[SCAN] AgCO3 (R-3c), +3% biaxial strain in the (0001) plane, other dimensions held: density of states within about 0.2 eV of the Fermi energy = 0.494 states/eV per atom
[r2SCAN+U] LiFeSe₄O₁₀ (Pnc2, orthorhombic): stiffness coefficient c11 = 70.6 GPa, stiffness coefficient c12 = 43.6 GPa, stiffness coefficient c13 = 32.7 GPa, stiffness coefficient c22 = 112 GPa, stiffness coefficient c23 = 36.0 GPa, stiffness coefficient c33 = 125 GPa
[TPSS] kotulskite (palladium monotelluride) (P6₃/mmc, hexagonal): theoretical energy gap = 0.00 eV [lab value: band gap 0 eV (a metal, no gap)]
[GGA-PBEsol] 36H-SiC (P3m1): E_form = -0.27 eV/atom [lab value: SiC (3C, F-43m): formation enthalpy -62.7 kJ/mol (298 K)]
[LDA] lead selenide (I4/mmm, tetragonal): atomic volume = 28.0 Å3/atom [lab value: PbSe (Fm-3m): volume 28.45 Å³/atom (120 K, diffraction)]
[r²SCAN] Ti₃NiIr₂GaAl₂ (Amm2, orthorhombic): average volume of titanium atoms by Bader partitioning = 9.7 Å^3, average volume of nickel atoms by Bader partitioning = 20.9 Å^3, average volume of iridium atoms by Bader partitioning = 25.8 Å^3, average volume of gallium atoms by Bader partitioning = 14.8 Å^3, average volume of aluminum atoms by Bader partitioning = 7.7 Å^3
[r²SCAN] LiBaMg₂AlSi₃O₁₀F₂ (P1, triclinic): conduction-band effective mass = 0.56 m_0
[r2SCAN+rVV10] Cd (0001) on bixbyite-type In₂O₃ (110): interface spacing = 2.40 angstrom